Task: estimate the optB86b-vdW result for a (0001) slab of MoTaTe2S2 in P-3m1.
Answer: work function φ 6.13 eV

Q: What does HISS give for a (101)-oriented film of IrNb (about 9 Å thick, with Mn for the outermost Nb)?
A: The work function φ is 4.31 eV.

Q: What does DFT-r2SCAN give for the (001) surface of L10 MnGa in P4/mmm (ending in Mn over Ga)?
A: The work function φ is 3.88 eV.

Task: estimate the r2SCAN+rVV10 result for the (101) surface of InSe in I41/a.
Answer: work function φ 4.92 eV
As measured, InSe (R3m) has a work function of 4.5 eV ((001) face, XPS secondary-electron cutoff).

Task: estimate the DFT-r2SCAN result for the (001) surface of Pd5SnTe2 in I4/mmm.
Answer: work function φ 4.69 eV

Q: What does SCAN+rVV10 give for a (1 0 0) slab of PdNa2Se2 in Cmc21 (5.5 Å film)?
A: The work function φ is 4.11 eV.

Task: estimate the DFT-r2SCAN result for a (1 1 1) slab of Rh3NdC in Pm-3m (top layer C, then NdRh3).
Answer: work function φ 3.95 eV

Task: estimate the DFT-r2SCAN result for a (0 1 1) slab of MoW3 in Immm (top layer half a layer of Mo, then W).
Answer: work function φ 3.65 eV

Task: estimate the DFT-r2SCAN result for a (1 0 0) slab of Cu13Ge2 in C2/m.
Answer: work function φ 4.57 eV

Q: What does DFT-r2SCAN give for a (0 0 1) slab of Zn13Rh in C2/m (top layer half a layer of Zn, then Zn and 2 Zn)?
A: The work function φ is 4.20 eV.

Q: What does DFT-r2SCAN give for a (1 1 0) slab of Fe3Ge in Fm-3m (8.0 Å film)?
A: The work function φ is 4.62 eV.

Task: estimate the DFT (LDA) result for a (1 1 0) slab of W2Ti2C3 in C2/m (8.7 Å film).
Answer: work function φ 3.61 eV

Task: estimate the DFT-HSE06 result for a (1 0 0) slab of Cu2PtMn in I4/mmm (7.4 Å film).
Answer: work function φ 4.18 eV

Q: What does DFT-r2SCAN give for the (111) surface of Mo2B in Fddd?
A: The work function φ is 3.98 eV.

Q: What does DFT-r2SCAN give for the (111) surface of HfPd in Pm-3m (ending in Pd over Hf)?
A: The work function φ is 3.82 eV.

Q: What does WC give for a (1 0 0) slab of AlZnCa6 in I4/mmm (5.3 Å film)?
A: The work function φ is 1.88 eV.

Q: What does DFT-r2SCAN give for a (3 3 1) slab of SnAu2Li in Fm-3m?
A: The work function φ is 4.09 eV.

Q: What does r2SCAN+D3(BJ) give for a 2D form of VTi2Hf2Se10 in C2/m (2 layers)?
A: The work function φ is 5.81 eV.

Task: estimate the optPBE-vdW result for a (0 0 1) slab of AlPtSc in Pnma (11.3 Å film).
Answer: work function φ 3.79 eV

Q: What does DFT-r2SCAN give for a (0 1 0) slab of MAB phase AlMn2B2 (top layer Al, then Mn)?
A: The work function φ is 3.91 eV.

Q: What does DFT-r2SCAN give for a (1 0 3) slab of Pd5LaSi2 in Immm (top layer Si, then 2 Pd)?
A: The work function φ is 4.19 eV.

Task: estimate the DFT-r2SCAN result for a (1 0 0) slab of Ga4InMg2 in I4/mmm.
Answer: work function φ 3.71 eV

Q: What does DFT-r2SCAN give for a (0 1 0) slab of K2N2Cl in C2/m (12.6 Å film)?
A: The work function φ is 1.58 eV.

Task: estimate the DFT-r2SCAN result for a (0 0 1) slab of CoMo2B2 in Immm (top layer half a layer of Mo, then Mo).
Answer: work function φ 4.59 eV